First-principles data

Measurements on Eu2SiO4 (P21/c) find a band gap of 2.5 eV (295 K, optical absorption edge). At the HSE06 hybrid DFT level, Eu₂SiO₄ in P2₁/c shows a calculated fundamental gap including spin–orbit effects of 2.24 eV.

At the r2SCAN meta-GGA level, YScF₆ in P2₁/m shows a cell volume per atom of 11.5 Å³/atom.

According to GW (G0W0 from r²SCAN), Sr₃Ga₄O₉ in P1̄ has a calculated Eg^dir of 5.59 eV, a QP weight at the VBM of 0.77, a Z(CBM) of 0.85, a calculated fundamental gap including spin–orbit effects of 5.53 eV and a calculated direct gap Eg,dir with spin-orbit coupling included of 5.59 eV.

At the HSE06 hybrid DFT level, cubic Cu₃N (100) (top layer a half-occupied layer of Cu, then Cu₂N, from the bulk band edges) shows a VBM depth below vacuum of 3.08 eV.

At the r2SCAN meta-GGA level, Cu₂GaF₆ in Pnnm shows a saturation magnetization of 0.10 T.

According to r2SCAN meta-GGA, Ca3Pa2MgP6 in C2/m has a minimum Pa–P interatomic distance of 2.75 Å, a minimum Mg–P interatomic distance of 2.83 Å and a minimum Ca–P interatomic distance of 2.90 Å.

At the r2SCAN meta-GGA level, RbGa(SeO₄)₂ in C2/m shows a minimum Se–O interatomic distance of 1.61 Å, a minimum Ga–O interatomic distance of 1.94 Å and a minimum Rb–O interatomic distance of 2.95 Å.

At the HSE06 hybrid DFT level, Mn₃I₇Br in P3m1 shows a calculated band gap in one spin channel of 3.36 eV.